Simulation summary

RhPdAl₄ (C2/m) by r²SCAN → V/N 14.3 Å³/atom
Tb₂Ni₂In (P4/mbm) by r²SCAN → V/N 19.8 Å³/atom
K2SrSi4 (Ima2) by r²SCAN → V/N 29.1 Å³/atom
Ti₂Ru₇ (Fmmm), uniaxial strain ∥ [001]: +0.5% by CHGNet 0.3.0 (machine-learned potential) → V/N 14.9 Å³/atom
CaGa4S7 (Pmn21) by r²SCAN → V/N 23.9 Å³/atom
Co₂NiPd₃ (P3m1) by MACE-MPA-0 (machine-learned potential) → V/N 13.4 Å³/atom
Cs₂CeSe₂I₂ (I4/mmm) by r2SCAN+rVV10 → V/N 42.1 Å³/atom
LiCoBr₂F (P1̄) by r2SCAN+U → V/N 20.4 Å³/atom
C₈H₅BrN₄ (P2₁/c) by r2SCAN+rVV10 → V/N 10.9 Å³/atom
Mg₂Zn₃SSe₄ (R3m), under biaxial strain of -0.8% in the (101̄0) plane by r2SCAN+D3(BJ) → V/N 22.8 Å³/atom
CaY3Mn4Si4 (P4mm) by r²SCAN → V/N 19.6 Å³/atom
scheelite-type barium molybdate by GGA-PBEsol → V/N 16.4 Å³/atom; vs expt.: volume 16.67 Å³/atom (298 K, diffraction)